Co15O28 (space group P-1) by r2SCAN+U => convex hull distance ΔE_hull 181 meV atom⁻¹, ρ 4.93 g/cm³
tetragonal Fe4TiP2 (space group P42/mnm) by r2SCAN meta-GGA => imaginary part of the interband dielectric function at 3 eV 16, imaginary part of the interband dielectric function at 5 eV 7.6
monoclinic PtPdBa4 (space group C2/c) by r2SCAN+rVV10 => N(EF) with SOC 0.50 per eV per atom
monoclinic ZnGaInO4 (space group P2/m), N-Sn pair (N_O–Sn_In), compositionally ordered alloy by r2SCAN meta-GGA => ΔE relative to the closest pair (lowest found, q = 0, d = 3.98 Å) 0.29 eV, ΔE relative to the closest pair (lowest found, q = 0, d = 3.99 Å) 0.29 eV
triclinic C28H22N2Nd2O18 (space group P-1) by r2SCAN+rVV10 => shear modulus μ 13.6 GPa, Young's modulus of elasticity 35.3 GPa, transverse contraction ratio 0.30, ρ 2.27 g/cm³, B 25.7 GPa, elastic anisotropy (universal index) 5.8
CsNaZnO2 (space group C2/c) by optB88-vdW => electron band mass 0.32 mₑ
monoclinic Sr3N2 (space group C2/m) by r2SCAN shifted to the HSE06 gap => refractive index at 589 nm normal to the ab plane 2.69, real part of the refractive index for E ∥ b at 589 nm 2.75, RI at 589 nm (along a) 2.85
orthorhombic Cu5Rh3 (space group Cmmm) by r2SCAN meta-GGA => Drude plasma energy ħΩ_p 4.77 eV, √⟨v_F²⟩ 3.57 ×10⁵ m/s, product of electrical resistivity ρ and carrier mean free path λ 9.62 ×10⁻¹⁶ Ω m², minimum plasma energy ħω_p 4.51 eV, maximum plasma frequency 5.09 eV, figure of merit ρλ along the optimal transport axis 8.40 ×10⁻¹⁶ Ω m²
rhombohedral V3MnCu2S8 (space group R-3m) by r2SCAN+rVV10 => magnetization M 0.57 Bohr magnetons per atom
Ba2MgAu4Ge3 (space group P-4m2) by r2SCAN meta-GGA => absorption cross section per unit volume of a small sphere in water from 400 to 700 nm 19 μm²/μm³, absorption cross section per unit volume of a small sphere in water from 700 to 1350 nm 7.2 μm²/μm³
monoclinic C4H8CuN2O4 (space group P21/c) by r2SCAN+rVV10 => electron band mass 23.00 mₑ
orthorhombic C2N2 (space group Pbca), at 2 GPa by HSE06+D3 (remark: without LO-TO splitting) => highest Γ-point phonon frequency 2506 cm⁻¹ [expt.: C2N2 (Pbca) at ambient pressure: highest zone-centre phonon 2340 cm⁻¹ (20 K, Raman spectroscopy)]
monoclinic C13H10FNO4S (space group Pc) by r2SCAN+rVV10 => average Bader charge of C 0.02 e, average Bader charge of H 0.12 e, average Bader charge of O -0.93 e, average Bader charge of N 0.37 e, average Bader charge of S 2.60 e, average Bader charge of F -0.68 e
tetragonal GaHg2AgS4 (space group I-42m), p-type carriers by r2SCAN + SOC (remark: The undoped crystal's own electrons and holes change the coefficient by 10 μV/K or more up to 10¹⁸ per cm³ at 600 K and up to 10¹⁹ at 900 K, and the second set's often at heavier doping and lower temperature too. Those values, of which some even have their sign reversed, hang on the gap, and on giving electrons and holes the same relaxation time. r2SCAN usually makes a gap too narrow. HSE06 gives these bands a gap of 1.20 eV) => absolute Seebeck coefficient S(T = 300 K) at doping level N = 1e+18 cm⁻³ 590 μV/K, absolute Seebeck coefficient S(T = 300 K) at doping level N = 1e+19 cm⁻³ 394 μV/K, absolute Seebeck coefficient S(T = 300 K) at doping level N = 1e+20 cm⁻³ 213 μV/K, absolute Seebeck coefficient S(T = 300 K) at doping level N = 1e+21 cm⁻³ 88 μV/K
monoclinic SrSi4O9 (space group C2) by r2SCAN meta-GGA => ρ 2.86 g/cm³, cohesive energy of the solid 6.36 eV per atom
WSeCl4 (space group I4) by r2SCAN+rVV10 => ρ 4.02 g/cm³, energy relative to the most stable decomposition products 24 meV atom⁻¹, cohesive energy of the solid 3.65 eV per atom
orthorhombic InBiO3 (space group Pna21), interstitial H atom (H_i) by DD-RSH-CAM => E(+/-) - E_VBM 3.65 eV, E_CBM - E(+/-) 1.15 eV
cubic Pr2O3 (space group Ia-3) by r2SCAN meta-GGA (remark: without LO-TO splitting) => highest Γ-point phonon frequency 539 cm⁻¹ [expt.: Pr2O3 (P-3m1): highest zone-centre phonon 413 cm⁻¹ (single crystal, Raman spectroscopy)]
orthorhombic Sn3Ti2 (100) surface (space group Cmce), TiSn-terminated, with TiSn2 beneath and, on the other side, TiSn2-terminated, with TiSn beneath by r2SCAN meta-GGA => mean E_surf 1.20 J m⁻², tensile surface stress averaged over both faces and all in-plane directions 0.4 N/m
hexagonal NiLa2Ge3 (space group P6/mmm) by r2SCAN meta-GGA => density of states at the Fermi level 0.41 per eV per atom
triclinic Bi2O7Se (space group P1) by r2SCAN shifted to the HSE06 gap => refractive index in the long-wavelength limit 2.33, electronic dielectric constant 5.45, RI at 589 nm 2.76, long-wavelength Δn 0.273, birefringence Δn at 589 nm 0.659, direct absorption edge (α = 1 μm⁻¹) 1.84 eV
GeSi2Se6 (space group C2/c) by r2SCAN+rVV10 => average Bader volume per Ge atom 15.9 Å3, average Bader volume per Si atom 8.7 Å3, average Bader volume per Se atom 33.4 Å3
ScZnAl (space group Immm) by r2SCAN meta-GGA => spectral position of the reflectivity minimum 440 nm, dip reflectance 38 %
monoclinic K2SCl6 (space group C2/m) by r2SCAN meta-GGA => softest optical mode frequency at q = 0 (negative if unstable) 13.22 cm⁻¹